{"formula": "tetragonal TlCuSe₂", "sg": "P-4m2, #115", "xc": "MACE-MPA-0 (machine-learned potential)", "enthalpy of formation [eV per atom]": -0.24, "experimental value": "TlCuSe2 (I-42d): formation enthalpy = -98 kJ/mol (at 298 K, by electromotive force measurements)"}
{"formula": "tetragonal ordered LaPd₂Sb₁.₅P₀.₅", "sg": "P-4m2, #115", "xc": "r²SCAN", "ρλ figure of merit along the worst transport axis [×10⁻¹⁶ Ω m²]": 53.3}
{"formula": "tetragonal PtBaSi₃", "sg": "I4mm, #107", "case": "-4.5% biaxial strain in the (001) plane", "xc": "r²SCAN", "calculated electronic band gap [eV]": 0.00, "experimental value": "unstrained PtBaSi3 (I4mm): band gap = 0 eV (a metal, no gap)"}
{"formula": "tetragonal CrW₄V₃", "sg": "P4/mmm, #123", "xc": "r²SCAN", "partial DOS of V 3d states at EF per eV and V atom": 0.53, "partial DOS of W 5d states at EF per eV and W atom": 0.33, "partial DOS of Cr 3d states at EF per eV and Cr atom": 0.36}
{"formula": "orthorhombic copper germanate", "sg": "Pmma, #51", "xc": "r²SCAN", "enthalpy of formation [eV per atom]": -1.36}
{"formula": "orthorhombic gallium tantalate (GaTaO₄)", "sg": "Cmmm, #65", "xc": "DD-RSH-CAM", "calculated electronic band gap [eV]": 4.59, "experimental value": "GaTaO4 (P2/c): band gap = 4.61 eV (powder, diffuse reflectance)"}
{"formula": "tetragonal RhNiLaAsP", "sg": "P4/nmm, #129", "xc": "r²SCAN", "normalized first moment of the occupied Rh 4d projected density of states about EF [eV]": -3.13, "As 4s orbital occupancy per atom": 1.6, "normalized first moment of the occupied As 4s projected density of states about EF [eV]": -11.56, "As 4p orbital occupancy per atom": 3.5, "normalized first moment of the occupied As 4p projected density of states about EF [eV]": -4.28, "P 3p orbital occupancy per atom": 3.5}
{"formula": "monoclinic NbGaSrO₅", "sg": "C2/c, #15", "case": "electron transport", "xc": "r2SCAN+SOC", "maximum PF/τ at room temperature with a Seebeck coefficient of at least 100 μV/K in magnitude [×10¹⁰ W/(m K² s)]": 11}
{"formula": "orthorhombic ordered Cs₂Mg₁.₅Cd₁.₅Te₄", "sg": "I222, #23", "case": "(1 2 3)-oriented surface", "xc": "r2SCAN+rVV10", "surface energy [J m⁻²]": 0.33}
{"formula": "Zr solute in Au", "xc": "r²SCAN", "SFE change per unit solute content [mJ/m² per at.%]": 0.579, "γ_SFE (pure host metal) [mJ/m²]": 32.428, "solute relaxation volume [Å^3]": 3.695}
{"formula": "Rb2PaU3O12", "sg": "R-3m", "xc": "r²SCAN", "magnetic moment per atom [μB per atom]": 0.06}
{"formula": "RbGa2P5O16", "sg": "Pc", "xc": "r²SCAN", "band gap pressure coefficient [meV/GPa]": 90.0, "calculated band gap volume deformation potential [eV]": -4.84, "calculated volume deformation potential of the minimum direct band gap [eV]": -4.84, "bulk modulus [GPa]": 53.8}
{"formula": "orthorhombic V₄P₂N", "sg": "Pbam, #55", "xc": "r²SCAN", "interband part of Im ε(ω) at a photon energy of 0.5 eV": 86, "interband part of Im ε(ω) at a photon energy of 0.75 eV": 56, "interband part of Im ε(ω) at a photon energy of 1 eV": 46, "interband part of Im ε(ω) at a photon energy of 1.25 eV": 39, "interband part of Im ε(ω) at a photon energy of 1.5 eV": 31, "interband part of Im ε(ω) at a photon energy of 2 eV": 26}
{"formula": "PbHfO4", "sg": "Cmmm", "xc": "r²SCAN", "shear modulus μ [GPa]": 79, "Young's modulus (Y) [GPa]": 206}
{"formula": "monoclinic ZnMg₅O₆", "sg": "C2/m, #12", "xc": "r²SCAN", "me* [m0]": 0.36}
{"formula": "monoclinic GaLiSi₂O₆", "sg": "C2/c, #15", "case": "Ga_Si", "xc": "r2SCAN with HSE06 band edges", "remark": "The perfect crystal gains by a distortion that a defect or a carrier set off in another calculation, so it is probably unstable at 0 K, and these numbers are for the undistorted form", "zero-phonon line energy E_ZPL for capture of an electron by the defect with charge 0 [eV]": 5.06, "E_rel (e⁻ capture at q = 0) [eV]": 1.26, "mean phonon energy of the q → q − 1 electron-capture transition with q = 0 [meV]": 64, "lower bound on the HR factor for electron capture at charge 0": 19.7, "classical energy barrier to non-radiative electron capture by the defect in charge state 0 [eV]": 2.88, "luminescence band maximum for radiative capture of an electron by the defect with charge 0 [eV]": 3.80}